| formula | space group | system | functional | remark | result | experiment |
|---|---|---|---|---|---|---|
| K3O6PuSr2 | C2/m, monoclinic | - | r2SCAN+U | - | ΔE_f -2.63 eV per atom | - |
| MgZn3O4 | Cm | - | HSE06@PBE | - | theoretical minimum direct energy gap 3.132 eV | MgZn3O4 (alloy, P63mc): band gap 3.83 eV (film, optical absorption) |
| Ca2GeSe3(10-12) surface | P-3m1, trigonal | - | r2SCAN+rVV10 | - | specific surface energy 0.46 J/m2 | - |
| Mg3N4W | Pmn21, orthorhombic | O_{N}, site at 0 0.14 0.6, multiplicity 2, Wyckoff letter a | r2SCAN with HSE06 band edges | - | luminescence band width at 300 K for capture of a hole by the defect with charge 0 0.65 eV | - |
| tetragonal KNbO3 | - | - | DD-RSH-CAM | - | theoretical widest DOS gap near the Fermi level E_F 3.851 eV; theoretical HOMO-LUMO gap 3.851 eV | - |
| Nd2(C3H2O6)3·6H2O | R32 | - | r2SCAN+rVV10 | - | B/G 2.69; longitudinal sound velocity 5.00 km/s; shear wave velocity 2.50 km/s; average speed of sound 2.80 km/s; θ_D 380 K; minimum lattice thermal conductivity κ_min 1.2 W/m-K | - |
| CaGa2Rh2 | P4/mbm, tetragonal | - | DFT-r2SCAN | - | minimum rhodium–gallium bond distance d_min 2.60 Å; d_NN(Ca–Ca) 2.92 Å | - |
| Se8VZr3 | C2/m, monoclinic | - | r2SCAN+rVV10 | - | density 5.27 g/cc | - |
| Cl6CrLiNa2 | R3, rhombohedral | - | r2SCAN+U | - | magnetic moment per atom 0.30 μB per atom | - |
| Ge4PdRh3Sr2 | P-4m2, tetragonal | - | DFT-r2SCAN | - | hyperbolic spectral bandwidth Δ(ħω) 0.00 eV; mean interband ε″ (800–2500 nm) 44 | - |
| Al2SSi | I-42d, tetragonal | conduction electrons | HSE06 with spin–orbit coupling | - | maximum S²σ/τ at 300 K 5.0 ×10¹⁰ W/(m K² s); maximum S²σ/τ at 600 K 18 ×10¹⁰ W/(m K² s); maximum S²σ/τ at 900 K 35 ×10¹⁰ W/(m K² s) | - |
| Pd (001)/C-terminated W2C (110) | - | - | r2SCAN+rVV10 | - | interfacial work of separation 3.50 J/m2; effective work of adhesion min(W_sep, 2γ_metal) 3.50 J/m2; contact angle 48.1 deg; metal–substrate distance 1.73 Å | - |
| Ti4Ge3Si | P21/m | - | DFT-r2SCAN | - | phonon energy at which the cumulative resistivity at 77 K reaches 50% of its total 19 meV | - |
| Ti6CBi | R-3m | - | DFT-r2SCAN | - | interband imaginary permittivity ε″ at 3 eV 12; interband imaginary permittivity ε″ at 5 eV 9.2 | - |
| Bi2O5S | Cm, monoclinic | under an applied pressure of 5 GPa | MACE-MPA-0 (machine-learned potential) | - | average volume per atom 13.6 Å3/atom | - |
| AsBr6NaRb2 | P21/c, monoclinic | - | r2SCAN+rVV10 shifted to the HSE06 gap | - | photon energy at which the direct absorption coefficient reaches 1 μm⁻¹ 3.64 eV; theoretical absorption threshold measured from the band-gap energy 0.21 eV; photon energy at which the direct absorption coefficient reaches 10 μm⁻¹ 3.72 eV; α_dir(589 nm) 0.00 per μm; ideal PCE at 0.5 μm absorber thickness (direct transitions only) 0.7 % | - |
| cubic BaMoO3 (110)/cubic ZnSe (110) junction | - | - | r2SCAN+rVV10 | - | shortest distance across the interface 2.01 Å; interface dipole potential -0.879 eV | - |
| Co4La | I4/mmm, tetragonal | - | DFT-r2SCAN | - | magnetic moment per atom 1.33 μB per atom | - |
| Ba4OSn2 | P21/m, monoclinic | conduction electrons | r2SCAN with spin–orbit coupling | The undoped crystal's own electrons and holes change the coefficient by 10 μV/K or more up to 10²⁰ per cm³ at 300 K, up to 10²⁰ at 600 K and up to 10²¹ at 900 K, and the second set's often at heavier doping and lower temperature too. Those values hang on the overlap, and on giving electrons and holes the same relaxation time. r2SCAN can close a real gap. HSE06 gives these bands no gap | Seebeck coefficient (1e+18 cm⁻³ doping, 600 K) -21 uV/K; Seebeck coefficient (1e+19 cm⁻³ doping, 600 K) -24 uV/K; Seebeck coefficient (1e+20 cm⁻³ doping, 600 K) -55 uV/K; Seebeck coefficient (1e+21 cm⁻³ doping, 600 K) -73 uV/K | - |
| Ag2CdGeS4(210) surface | Pna21, orthorhombic | outermost layer Ag, subsurface AgS, from the bulk band edges | DFT-r2SCAN | - | surface electron affinity χ 4.55 eV | - |
| InPd9Zr2 | I4mm, tetragonal | - | DFT-r2SCAN | - | unscreened plasma energy of the conduction electrons 3.09 eV; smallest eigenvalue of the unscreened plasma frequency tensor 2.81 eV; percentage of solar radiation absorbed by an opaque slab 43 %; T_lum (film thickness 10 nm) 12 %; hyperbolic spectral bandwidth Δ(ħω) 0.00 eV; mean interband ε″ (800–2500 nm) 28 | - |
| C2ScZr2 | Immm, orthorhombic | - | DFT-r2SCAN | - | interband imaginary permittivity ε″ at 3 eV 10; interband imaginary permittivity ε″ at 5 eV 9.8 | - |
| Cd5MgS6 | C222, orthorhombic | - | RS-DDH | - | theoretical minimum direct energy gap 2.676 eV | - |
| GaIrPdSnSr | P4/nmm, tetragonal | - | DFT-r2SCAN | - | resistivity × MFP, worst axis 29.4 ×10⁻¹⁶ Ω m² | - |
| AlMo | P4/nmm, tetragonal | - | DFT-r2SCAN | - | resistivity × MFP, worst axis 22.0 ×10⁻¹⁶ Ω m² | - |
| AlGa2LaS6 | C2/c, monoclinic | - | DFT-r2SCAN | - | n(Al 3p) per atom summed over filled states 1.6; n(S 3p) per atom summed over filled states 4.7; sulfur 3p band centre (filled states only, valence band top at zero) -2.20 eV | - |
| Al2Ni3Y | P6/mmm, hexagonal | - | DFT-r2SCAN | - | EFG tensor eigenvalue V_zz for Al -2.37 ×10²¹ V/m²; Al-site field-gradient asymmetry parameter 0.00; size of the Al NMR quadrupolar coupling C_Q 8.41 MHz; highest Al NQR frequency 2.52 MHz | - |
| AsPdY | Pnma, orthorhombic | - | DFT-r2SCAN | - | C44 60.2 GPa; C55 49.2 GPa; C66 64.7 GPa | - |
| Al3Ta2Zn3 | Pmmm, orthorhombic | - | DFT-r2SCAN | - | CIELAB lightness L* 74; CIE 1976 a* coordinate -1; b* (CIELAB color) -1; CIELAB chroma C* 1 | - |
| C24H32I6N4Pb | P-1, triclinic | - | r2SCAN+rVV10 | - | theoretical direct gap E_g^dir 2.60 eV; bandgap calculated with spin–orbit coupling (SOC) 2.47 eV | - |
| La10NP | P2/m, monoclinic | - | DFT-PBEsol | - | minimum optical phonon frequency ω_min at the Γ point (imaginary modes negative) 15.94 cm^-1 | - |
| Ga2N7Sc3Y2 | R3m, rhombohedral | under an applied pressure of 6 GPa | CHGNet 0.3.0+D3(BJ) (machine-learned potential) | - | average volume per atom 11.3 Å3/atom | - |